ScRhPtIn (No. 119)
functional: PBEsol+DMFT
largest long-lived d-shell local moment in the paramagnetic state: 0.028 Bohr magnetons
largest instantaneous d-shell magnetic moment: 1.161 Bohr magnetons
quasiparticle mass enhancement: 1.034

CeGdZn2As2O2 (No. 99)
functional: DFT-r2SCAN
Ce atomic magnetic moment μ(Ce): -0.91 Bohr magnetons
Gd atomic magnetic moment μ(Gd): 6.85 Bohr magnetons

Na2SrCaSb2 (P-4m2), 1 + 1 superlattice
functional: vdW-DF
electron effective mass m*: 0.20 m_e

MnCr2GeSe6 (No. 146)
functional: DFT-r2SCAN
bulk/shear modulus ratio: 1.88
longitudinal sound velocity: 4.77 km/s
shear wave velocity: 2.66 km/s
average elastic wave velocity vm: 2.97 km/s
Debye characteristic temperature: 320 K
minimum phonon thermal conductivity: 0.74 W/(m·K)

Pnma TiSi(001) on F-43m ZnS(110)
functional: r²SCAN+rVV10
remark: this method failed a lab check: work of separation
work of interfacial separation: 1.02 J/m^2

V4O5F7 (No. 1)
functional: r²SCAN+U
n-type DOS effective mass: 3.2 m_e
conduction-band effective DOS at room temperature: 1.5e+20 per cm³
energy separation to the next conduction band of the same spin: 0.34 eV
energy separation to the opposite-spin conduction band minimum: 0.71 eV
effective mass of holes: 6.0 m_e
m*_DOS,h: 3.7 m_e

BaFeF4 (No. 36)
functional: r²SCAN+rVV10, with HSE06's ε∞
maximum electromechanical coupling coefficient k_t²: 0.5 %
highest longitudinal piezoelectric g constant: 29.6 mV m/N
(e31,f²/ε)_max: 1.8 GPa
maximum thickness-shear electromechanical coupling coefficient k²: 3.8 %

CrMnPt6 (No. 123)
functional: DFT-r2SCAN
electronic density of states at the Fermi level N(EF): 1.13 per eV per atom

I4/m Nb5Se4(100) on I4/m Zr5Te4(100)
functional: r²SCAN+rVV10
work of interfacial separation: 0.626 J/m^2
shortest film–substrate distance: 2.51 Å
junction contact potential: 0.593 eV

BaMg5Ga2 (No. 71), neutral Ba vacancy, 32-atom supercell
functional: DFT-r2SCAN
DOS within ~0.4 eV of EF: 0.410 states/eV per atom

cesium tetrafluoroantimonate (No. 5)
functional: PET-MAD-S 1.6 (machine-learned potential)
cell volume per atom: 22 A^3/atom
expt.: CsSbF4 (Pbam): volume 20.03 Å³/atom (diffraction)

CsPaUO6 (No. 74)
functional: DFT-r2SCAN
U 6d electron count per atom (filled states): 1.7
centroid of the occupied U 6d PDOS (E_VBM = 0): -2.99 eV
U 5f electron count per atom (filled states): 2.4
centroid of the occupied U 5f PDOS (E_VBM = 0): -1.73 eV
O 2p electron count per atom (filled states): 4.6
centroid of the occupied O 2p PDOS (E_VBM = 0): -1.82 eV

AgF (P63/mmc), holes
functional: HSE06 with spin–orbit coupling
S at carrier concentration 1e+18 cm⁻³ and T = 600 K: 833 uV/K
S at carrier concentration 1e+19 cm⁻³ and T = 600 K: 634 uV/K
S at carrier concentration 1e+20 cm⁻³ and T = 600 K: 436 uV/K
S at carrier concentration 1e+21 cm⁻³ and T = 600 K: 241 uV/K

fergusonite yttrium orthoniobate (No. 15)
functional: r²SCAN, quasi-harmonic to first order
αV/3 at room temperature (r2SCAN): 9.5 10⁻⁶/K
r2SCAN average linear TEC in the range 300–1000 K: 10.7 10⁻⁶/K
average Grüneisen parameter at room temperature (r2SCAN): 1.61
r2SCAN thermal pressure coefficient at room temperature: 4.09 MPa/K

Pb2(BO3)Br (No. 150), Si-on-B substitution
functional: r²SCAN with HSE06 band edges
transition level (+1/−1) above Ev: 3.23 eV
transition level (+1/−1) below Ec: 1.06 eV

TiAl12 (Cmmm), (1131) surface
functional: DFT-r2SCAN
remark: on (1 13 1), next to Al and Ti
kinetic barrier to dissociative adsorption of N2 gas with the r2SCAN meta-GGA: 0.58 eV